Computed values

## TaIrSe$_4$ (Pmn2$_1$)
HSE06 results
computed smallest valence-to-conduction band separation at the same k-point: 0.74 eV
computed electronic band gap E$_g$ with SOC included: 0.60 eV
computed smallest direct gap including spin–orbit coupling (SOC): 0.60 eV

## CsBiCdTe$_3$ (Cmcm)
HSE06 results
computed smallest valence-to-conduction band separation at the same k-point: 1.51 eV
computed electronic band gap E$_g$ with SOC included: 0.71 eV

## BaB$_2$C$_2$ (I4/mcm)
HSE06 results
computed smallest valence-to-conduction band separation at the same k-point: 0.88 eV
computed electronic band gap E$_g$ with SOC included: 0.40 eV
computed smallest direct gap including spin–orbit coupling (SOC): 0.88 eV

## C6H4CdN2O4S3 (P212121)
r2SCAN+rVV10 results
computed smallest valence-to-conduction band separation at the same k-point: 3.26 eV

## ordered Sn$_{0.125}$Ge$_{0.875}$ (P-43m)
HSE06 results
computed smallest valence-to-conduction band separation at the same k-point: 0.13 eV
computed electronic band gap E$_g$ with SOC included: 0.00 eV
measured: Sn0.125Ge0.875 (alloy, Fd-3m): band gap = 0.44 eV (film, 295 K, micro-photoluminescence peak of the direct band-edge emission), band gap = 0.46 eV (film, 295 K, photoluminescence peak)

## WTe$_3$SeBr (P-1)
r2SCAN+rVV10 results
computed smallest valence-to-conduction band separation at the same k-point: 1.04 eV
computed electronic band gap E$_g$ with SOC included: 0.99 eV

## Cd$_2$PtPuO$_6$ (C2/m)
HSE06 results
computed smallest valence-to-conduction band separation at the same k-point: 1.64 eV

## Ra$_3$SrS$_4$ (Cmmm)
HSE06 results
computed smallest valence-to-conduction band separation at the same k-point: 3.19 eV
computed electronic band gap E$_g$ with SOC included: 2.95 eV
computed smallest direct gap including spin–orbit coupling (SOC): 2.95 eV

## ordered Sr$_{0.5}$Ca$_{0.5}$TiO$_3$ (Cmcm)
HSE06 results
computed smallest valence-to-conduction band separation at the same k-point: 3.61 eV
density: 4.63 g/cm³
formation energy ΔE$_{cp}$ relative to the most competing phases: 14 meV per atom

## layered perovskite lanthanum dititanate (P2$_1$), at the r2SCAN geometry
LC-ωPBE results
computed smallest valence-to-conduction band separation at the same k-point: 9.90 eV
measured: optical gap = 4.0 eV

## CaBeO$_2$ (P3$_1$21)
HSE06 results
computed smallest valence-to-conduction band separation at the same k-point: 7.07 eV
computed electronic band gap E$_g$ with SOC included: 6.88 eV

## KHS$_3$ (P2$_1$)
HSE06 results
computed smallest valence-to-conduction band separation at the same k-point: 2.95 eV
computed electronic band gap E$_g$ with SOC included: 2.84 eV

## ScOF (P4/mmm)
r2SCAN+rVV10 results
computed smallest valence-to-conduction band separation at the same k-point: 3.15 eV

## CuNb2O6 (I41/amd)
r2SCAN results
computed smallest valence-to-conduction band separation at the same k-point: 1.19 eV

## K$_2$GaAs$_2$ (P2$_1$/c)
HSE06 results
computed smallest valence-to-conduction band separation at the same k-point: 1.91 eV
computed electronic band gap E$_g$ with SOC included: 1.81 eV

## Y$_2$TeSe$_2$ (Immm)
HSE06 results
computed smallest valence-to-conduction band separation at the same k-point: 2.52 eV